DFT results

Task: estimate the hybrid DFT (HSE06) result for actinium gallium oxide (AcGaO₃) in No. 167.
Answer: calculated minimum direct band gap 5.03 eV and density 9.35 g cm⁻³

Q: What does DFT (r2SCAN) give for Ba1 Fe1 N1 O1 in No. 4?
A: The density is 5.56 g cm⁻³, the decomposition energy (negative if stable) is 67 meV/atom and the cohesive energy E_c is 4.96 eV atom⁻¹.

Q: What does DFT (r2SCAN) give for a two-dimensional structure of tungsten molybdenum oxide (WMoO₆)?
A: The calculated E_g (direct) is 1.140 eV.

Q: What does r2SCAN+rVV10 give for barium strontium thorium nitride (BaSrTh₂N₄) in No. 187?
A: The density is 8.24 g cm⁻³, the decomposition energy (negative if stable) is 12 meV/atom and the cohesive energy E_c is 6.04 eV atom⁻¹.

Q: What does DFT-PBE give for c-BAs (+2.4% (111) biaxial strain, out-of-plane dimension fixed)?
A: The electron band mass is 0.31 m_e.

Task: estimate the DFT (r2SCAN) result for rhombohedral YOF in R-3m (remark: without LO-TO splitting).
Answer: highest phonon wavenumber at q = 0 (without LO–TO splitting) 484 cm^-1

Q: What does SevenNet-l3i5 (machine-learned potential) give for strontium hafnium tin oxide (Sr₂HfSnO₆) in No. 83?
A: The bulk modulus B_0 is 151 GPa.

Q: What does DFT (r2SCAN) give for the Gd-Lu-Al compound GdLuAl₂ in No. 123?
A: The density is 7.08 g cm⁻³, the cohesive energy E_c is 4.29 eV atom⁻¹ and the density of states at the Fermi energy is 0.36 per eV per atom.

Task: estimate the DFT (r2SCAN) result for the Co-Pt compound Co₄Pt in No. 194.
Answer: heat of formation 0.01 eV atom⁻¹

Task: estimate the DFT-PBE result for a two-dimensional structure of Bi2 Se2 Te1.
Answer: cell length a 4.267 angstrom and geometric thickness (center to center of the outermost atoms) 7.301 angstrom

Task: estimate the DFT (r2SCAN) result for B1 Nb3 P1 Sn1 in No. 160.
Answer: density 7.46 g cm⁻³ and density of states at the Fermi energy 0.46 per eV per atom

Experimentally, USi2 (I41/amd) has a formation enthalpy of -128.1 kJ/mol (tellurium reaction calorimetry).
Task: estimate the DFT (r2SCAN) result for alpha-USi₂.
Answer: heat of formation -0.42 eV atom⁻¹

Q: What does PET-OMAD-S (machine-learned potential) give for F3 I1 K4 in No. 221 (remark: doubtful: the cell and its end members may not have kept one structure)?
A: The mixing energy relative to KI and KF in the Fm3̄m structure is 273.5 meV/atom.

Q: What does DFT (r2SCAN) give for B4 Ga1 N1 O6 in No. 186?
A: The density is 3.95 g cm⁻³, the decomposition energy (negative if stable) is -23 meV/atom and the cohesive energy E_c is 6.41 eV atom⁻¹.

Task: estimate the DFT (r2SCAN) result for molybdenum nitride (Mo₂N) in No. 136.
Answer: ρλ product along [001] 8.538 10⁻¹⁶ Ω m²

When unstrained SnO2 (cassiterite, P42/mnm) is measured, the static permittivity is 14 (natural mineral, dielectric-liquid separation method).
Task: estimate the DFT (r2SCAN) result for columbite-type SnO₂ (-2.25% axial strain in the [100] direction).
Answer: static relative permittivity 11.5

Q: What does DFT-PBEsol give for O8 Si2 Sn1 Zr1 in No. 119 (keeping the SnGeSi₂O₈ lattice)?
A: The calculated E_g (direct) is 3.681 eV.

Q: What does hybrid DFT (HSE06) give for P1 S3 V1 in No. 12?
A: The calculated minimum direct band gap is 3.17 eV.

Q: What does hybrid DFT (HSE06) give for cesium gold sulfide (CsAu₃S₂) in No. 164?
A: The calculated minimum direct band gap is 2.75 eV.

Task: estimate the r2SCAN+U result for potassium nickel manganese chloride (K₂NiMnCl₆) in No. 83.
Answer: density 2.85 g cm⁻³ and decomposition energy (negative if stable) 23 meV/atom

Q: What does LDA (VWN) give for hafnium tantalum carbide (HfTaC₂) in No. 187?
A: The electronic density of states near the Fermi level (within about 0.2 eV) is 0.285 states/eV per atom and the ⟨v_F⟩ is 6.071 10⁵ m/s.

Experimentally, K2LiAlF6 (Fm-3m) has a volume of 12.06 Å³/atom (diffraction).
Q: What does DFT (r2SCAN) give for cubic K₂LiAlF₆?
A: The V/N is 11.9 Å3/atom.

Q: What does r2SCAN+rVV10 give for the Th-Sc-Tl-In compound ThScTl₅In in No. 71?
A: The heat of formation is -0.21 eV atom⁻¹.

Task: estimate the MACE-MPA-0+D3(BJ) (machine-learned potential) result for a two-dimensional structure of Janus SnSSe (4-layer-thick film).
Answer: cleavage energy 0.39 J/m^2